Task: estimate the r²SCAN with HSE06 band edges result for Co replacing Ge (Co_Ge) in zinc blende GeSi (in the growth limit that most favours this defect).
Answer: formation energy with Fermi level at valence band top (charge +1) 2.80 eV, formation energy with Fermi level at valence band top (charge 0) 2.83 eV, formation energy with Fermi level at valence band top (charge -1) 3.28 eV, formation energy with Fermi level at valence band top (charge -2) 4.32 eV and formation energy with Fermi level at valence band top (charge -3) 5.90 eV

Task: estimate the HSE06 result for Re replacing Hf (Re_Hf) in O₆₆.₆₇Hf₃₃.₃₃ glass (site-averaged) (remark: this method failed its lab check; a learned potential made the glass).
Answer: transition level above valence band (0/-1) 3.78 eV and transition level below conduction band (0/-1) 1.84 eV

Task: estimate the r2SCAN result for Gd₂Zn(SO₄)₂(TeO₃)₂ (P-1, No. 2).
Answer: Curie Weiss temperature -0.25 K

Task: estimate the r2SCAN result for SrPtAl (P4/nmm, No. 129).
Answer: nearest neighbours (Pt–Al) 2.55 Å and nearest neighbours (Sr–Pt) 3.29 Å

Task: estimate the HSE06 result for Sr₄AsPBr₂ (P2/m, No. 10).
Answer: calculated least direct gap 2.08 eV and calculated band gap with spin-orbit coupling 2.04 eV

Task: estimate the r2SCAN result for Fe₂Pd₆Zn (Fmmm, No. 69).
Answer: states at the Fermi level 0.35 per eV per atom

Q: What does r2SCAN give for Sr₃Fe₂O₇ (I4/mmm, No. 139)?
A: The density of states within about 0.4 eV of the Fermi level is 0.136 states/eV per atom, the spin polarisation near the Fermi level is 49.44 % and the largest spin moment on one atom is 3.317 μB.
Experimentally, it has an ordered moment of 3.58 μB (for Fe, give or take 0.11, the in-plane moment of an elliptical helix, smaller along c, at 10 K, by neutron diffraction, on a single crystal).

Task: estimate the HSE06 + SOC result for the Ga₀.₅Al₀.₅N–GaN heterointerface, coherently strained to (0001)-oriented AlN (remark: this method failed a lab check: barrier for holes).
Answer: hole barrier from the first layer into the second -0.448 eV

Q: What does a hydrogen-like model (on r²SCAN's band mass) give for a Li interstitial (Liᵢ) in ilmenite-type ZnGeO₃ (remark: a hydrogen-like estimate)?
A: The defect's donor level, below the conduction-band bottom is 0.02 eV and the defect's deepest level, from the nearer band edge is 0.02 eV.

Q: What does PET-OMAD-S (machine-learned potential) give for HfTaNi4Si4 (Cmmm)?
A: The lowest optical phonon at the zone centre (negative if imaginary) is 92.04 cm⁻¹.

Task: estimate the r²SCAN+rVV10 result for the Ti₂CCl₂/ML ZrSe₂ junction.
Answer: unrelaxed work of separation 0.243 J/m², spacing 3.372 Å, work function of the contact 4.623 eV and change of vacuum level on adding the sheet 0.569 eV

Q: What does r2SCAN give for Y₂Ag₃ScS₆ (C2/m, No. 12)?
A: The volume is 22.1 Å³/atom.

Task: estimate the r2SCAN result for CoV₂Se₄ (C2/m, No. 12).
Answer: quadrupole coupling size (V) 3.57 MHz and highest NQR line (V) 0.749 MHz

Task: estimate the r²SCAN+rVV10 result for Ag₃NbTe₂Se₂ (Cmm2, No. 35) (for T = 300 K).
Answer: frequency below which heat is carried in 100 nm grains (50%) 25 cm-1 and frequency below which heat is carried in 100 nm grains (90%) 51 cm-1

Task: estimate the r²SCAN+rVV10 result for Rb₃PrBi₂S₆ (C2/m, No. 12) (remark: 4f levels left out).
Answer: calculated least direct gap 2.54 eV

Task: estimate the PBEsol + SOC result for purple plague (AuAl₂) (Fm-3m, No. 225).
Answer: plasma energy 7.0 eV, root mean square Fermi speed 1.05 ×10⁶ m/s, coupling weighted logarithmic mean phonon energy 19 meV, coupling weighted root mean square phonon energy 27 meV, lambda times mean square phonon energy 230 meV² and phonon energy below which half of lambda lies 29 meV

Q: What does r²SCAN+rVV10 give for HfGeS₄ (Cmc2₁, No. 36) (for T = 300 K)?
A: The lattice thermal conductivity is 10 W/(m K), the isotopically pure lattice thermal conductivity is 11 W/(m K), the lattice thermal conductivity in 100 nm grains is 5.9 W/(m K), the lattice thermal diffusivity is 6.0 mm²/s, the isochoric heat capacity is 1.71 MJ/(m³ K) and the heat capacity weighted anharmonic linewidth percent of frequency is 0.81.

Q: What does r²SCAN + SOC give for valence-band holes in CuBS₂ (P2₁, No. 4) (remark: The undoped crystal's own electrons and holes change the coefficient by 10 μV/K or more up to 10¹⁸ per cm³ at 900 K, and the second set's often at heavier doping and lower temperature too. Those values hang on the gap, and on giving electrons and holes the same relaxation time. r2SCAN usually makes a gap too narrow. HSE06 gives these bands a gap of 1.96 eV)?
A: The Seebeck coefficient at 900 K (doping 1e+18 per cm³) is 458 μV/K, the Seebeck coefficient at 900 K (doping 1e+19 per cm³) is 615 μV/K, the Seebeck coefficient at 900 K (doping 1e+20 per cm³) is 423 μV/K and the Seebeck coefficient at 900 K (doping 1e+21 per cm³) is 231 μV/K.

Q: What does perturbation theory (r²SCAN) give for Ba2ThTe4 (Pbam) (temperature: 900, bands: hse06, carriers: electrons, doping: 19)?
A: The electronic permittivity, as AMSET was given it is 6.3.

Q: What does r²SCAN+U give for Al2VF9 (P-3m1)?
A: The energy above hull is 22 meV/atom and the density is 3.04 g/cm³.

Task: estimate the r2SCAN result for CoBe (Pm-3m, No. 221).
Answer: log moment slope with log volume 3.47 and hydrostatic bulk modulus 208 GPa

Task: estimate the r2SCAN result for RbNb(AsO₄)₂ (C2/m, No. 12).
Answer: nearest neighbours (As–O) 1.62 Å, nearest neighbours (Nb–O) 1.94 Å and nearest neighbours (Rb–O) 2.98 Å

Q: What does r2SCAN give for Nb₂Fe₅GeB₂ (P4/mbm, No. 127)?
A: The states at the Fermi level is 0.42 per eV per atom.

Task: estimate the MACE-MPA-0 (machine-learned potential) result for Mo₃CrC₄ (Imm2, No. 44).
Answer: shear modulus (Hill average) 141.9 GPa, Young's modulus (Hill average) 373.7 GPa, Poisson's ratio (Hill average) 0.317, longitudinal speed of sound in a polycrystal 8.058 km/s, transverse speed of sound in a polycrystal 4.175 km/s and elastic Debye temperature 648.2 K